Computed values

Crystal; Symmetry; experimental value; Theory; Remark; Enthalpy of formation [eV/atom]
Zr2Ti2Ru3N7; R3m; -; r2SCAN meta-GGA; -; -0.89
B2 PdCu; -; formation enthalpy -25.3 kJ/mol; r2SCAN meta-GGA; -; -0.12
Ba2InTaO6; #225; -; r²SCANh; -; -2.99
CaPb2Te3; #71; -; HSE06 hybrid DFT; doubtful: it includes the strain energy of another functional's geometry; -0.92
BaCaRuInO6; #216; -; r2SCAN meta-GGA; not the ground state; -2.12
NaCl-type ThS; -; formation enthalpy -94.5 kcal/mol (single crystal, 298 K); HSEsol; -; -2.08
Ga2Te5; C2/m; -; BLYP; doubtful: it includes the strain energy of another functional's geometry; 0.04
SrCu2F8; #12; -; r²SCAN+rVV10; -; -2.29
MgZnSi2As4; #82; -; HSE06 hybrid DFT; -; -0.32
Tl2ZrSe3; #11; -; r²SCAN+rVV10; -; -1.05
BaZn2Bi2; #62; -; r²SCAN+rVV10; -; -0.49
Cu3Ir4O12; #204; -; r²SCAN+U; -; -0.87
Ba5Sb2OTe; P4/mmm; -; r2SCAN meta-GGA; -; -1.83
Ag2Zn8Al3; #10; -; r2SCAN meta-GGA; -; 0.06
Fe5Co3; #47; -; r2SCAN meta-GGA; -; -0.18
TaTi3C4; Cmmm; -; DFT (PBEsol); -; -0.92